Simulation summary

La-site Si next to La-site Hf (Si_La–Hf_La) in A-type lanthanum oxide was studied in DFT (r2SCAN) (remark: the host may rearrange around Hf_La–Si_La(+4)), where its ε(+4/+2) − E_v equals -0.17 eV.
Within PBEsol + spin-orbit coupling, hexagonal Re3N (P-6m2, no. 187) is found to have a Δ_SC of 0.18 meV, a relative width of the superconducting gap distribution of 54 %, a λ_L of 39 nm, a superconducting coherence length of 490 nm, a renormalized Sommerfeld coefficient γ_0(1 + λ_ep) of 6.1 mJ/(K² mol of formula units) and a N_↑(E_F) + N_↓(E_F) of 0.44 per eV per atom.
rhombohedral PrYTe2 (R-3m, no. 166) was studied in r2SCAN+rVV10, where its modulus of rigidity (G) equals 26 GPa and its E-modulus equals 68 GPa.
monoclinic Sr2AgAu6Al (C2/m, no. 12) was studied in DFT (r2SCAN), where its Sr 4d partial density of states at the Fermi level per eV per Sr atom equals 0.40, its Ag 4d partial density of states at the Fermi level per eV per Ag atom equals 0.046, its Au 5d partial density of states at the Fermi level per eV per Au atom equals 0.069 and its Al 3p partial density of states at the Fermi level per eV per Al atom equals 0.42.
Within r2SCAN+rVV10, orthorhombic CsCuHgSe2 (Cmme, no. 67) is found to have a mean Bader atomic volume of cesium of 37.3 Å³, a mean Bader atomic volume of copper of 19.3 Å³, a mean Bader atomic volume of mercury of 24.2 Å³ and a mean Bader atomic volume of selenium of 32.4 Å³.
Within DFT (r2SCAN), Ba2Rh3IrSn4 (P-4m2) is found to have an ε_2 at 0.5 eV excluding the intraband (Drude) term of 74, an ε_2 at 0.75 eV excluding the intraband (Drude) term of 46, an ε_2 at 1 eV excluding the intraband (Drude) term of 42, an ε_2 at 1.25 eV excluding the intraband (Drude) term of 28, an ε_2 at 1.5 eV excluding the intraband (Drude) term of 15 and an ε_2 at 2 eV excluding the intraband (Drude) term of 14.
Within revPBE+D3, TmAu2 (I4/mmm) is found to have a heat of formation of -0.88 eV atom⁻¹.
orthorhombic CmSeI (Pmmn, no. 59) was studied in hybrid DFT (HSE06), where its calculated energy band gap equals 3.08 eV.
orthorhombic Cs2Ni3S4 (Fmmm, no. 69) (600 K) was studied in DFT (r2SCAN), where its phonon frequency below which 50% of the heat is carried for a grain size of 100 nm equals 104 cm-1 and its phonon frequency below which 90% of the heat is carried for a grain size of 100 nm equals 182 cm-1.
tetragonal K3BeF5 (I4/mcm, no. 140) was studied in DFT (r2SCAN), where its volume per atom equals 14.9 A^3/atom. Measurements on K3BeF5 (P4/ncc) find a volume of 15.38 Å³/atom (diffraction).
Within DFT (r2SCAN), Na3Ca4(PO4)3(TeO3) (P63) is found to have a m_h* along c of 21 m0.
Within hybrid DFT (HSE06), Cl on O's site in Zn4O(AsO4)2 (P21/c) (site 4e at 0.49 0.17 0.01) (remark: further charges may be stable) is found to have an ε(+1/-1) − E_v of 3.67 eV and an E_c − ε(+1/-1) of 0.13 eV.
hexagonal Ta4Mo3 (P6/mmm, no. 191) was studied in hybrid DFT (HSE06), where its lowest Γ-point phonon frequency excluding acoustic modes (imaginary reported as negative) equals 105.3 cm-1.
Within r2SCAN+U shifted to the HSE06 gap, Ba4SrMn2O9 (P321) is found to have a lowest photon energy with direct absorption coefficient α_dir ≥ 1 μm⁻¹ of 4.07 eV, a calculated E_onset − E_g of 0.07 eV, a lowest photon energy with direct absorption coefficient α_dir ≥ 10 μm⁻¹ of 4.20 eV, an α_dir(589 nm) of 0.00 per μm and an ideal solar cell efficiency η (thickness L = 0.5 μm, direct absorption) of 0.0 %.
Ge-site N (N_Ge) in triclinic Ge7Si25 (P1, no. 1) (1a (0.87, 0.37, 0.75)) was studied in hybrid DFT (HSE06) (remark: further charges may be stable), where its ε(+1/-1) − E_v equals 0.54 eV and its E_c − ε(+1/-1) equals 0.52 eV.
amorphous Te-As-Sn (14 at.% As and 11 at.% Sn, balance Te) was studied in r2SCAN+rVV10 (remark: a learned potential made the glass; this method failed its lab check; its conductivities tend to be low), where its thermal conductivity at 100 K from Allen-Feldman theory equals 0.136 W/m-K, its thermal conductivity at 150 K from Allen-Feldman theory equals 0.140 W/m-K, its thermal conductivity at 200 K from Allen-Feldman theory equals 0.142 W/m-K, its thermal conductivity at 250 K from Allen-Feldman theory equals 0.143 W/m-K, its thermal conductivity at 400 K from Allen-Feldman theory equals 0.144 W/m-K and its thermal conductivity at 500 K from Allen-Feldman theory equals 0.144 W/m-K.
FrBaSbS4 (P21/m) was studied in r2SCAN+rVV10 (remark: without LO-TO splitting), where its highest optical phonon frequency at Γ equals 397 cm-1.
tetragonal NbIr3In2 (P4/mmm, no. 123) was studied in DFT (r2SCAN), where its Nb 4d partial density of states at the Fermi level per eV per Nb atom equals 1.21, its Ir 5d partial density of states at the Fermi level per eV per Ir atom equals 0.42, its In 5s partial density of states at the Fermi level per eV per In atom equals 0.033 and its In 5p partial density of states at the Fermi level per eV per In atom equals 0.13.
Within DFT (r2SCAN), monoclinic PuGe2 (C2/c, no. 15) (+2.25% [001] uniaxial strain) is found to have a net magnetic moment μ of 0.00 Bohr magnetons per atom.
Within DFT (r2SCAN), orthorhombic LaCo2Al3 (Cmcm, no. 63) is found to have a ρλ along the worst axis of 98.1 ×10⁻¹⁶ Ω m².
amorphous gallium tin oxide (Ga0.6Sn0.4O1.7) was studied in r2SCAN+rVV10 (remark: a learned potential made the glass), where its average Born effective charge of Ga equals 3.05 e, its average Born effective charge of O equals -2.03 e and its average Born effective charge of Sn equals 4.05 e.
hexagonal BaCdOTe (P63mc, no. 186) was studied in r2SCAN+rVV10, where its shortest Cd–O bond length equals 2.12 Å, its shortest Ba–O bond length equals 2.62 Å and its shortest Cd–Te bond length equals 2.82 Å.
Within r2SCAN+rVV10, orthorhombic NiC6N2H4Br2 (Pmc21, no. 26) is found to have a net magnetic moment μ of 0.13 Bohr magnetons per atom.
Holes in the valence band of rhombohedral MgHfF6 (R-3, no. 148) was studied in r2SCAN + spin-orbit coupling (remark: The holes are so heavy that they may hop rather than move in bands, which the calculation assumes), where its maximum power factor per unit relaxation time (PF/τ) at 300 K equals 29 ×10¹⁰ W/(m K² s), its maximum power factor per unit relaxation time (PF/τ) at 600 K equals 36 ×10¹⁰ W/(m K² s) and its maximum power factor per unit relaxation time (PF/τ) at 900 K equals 38 ×10¹⁰ W/(m K² s).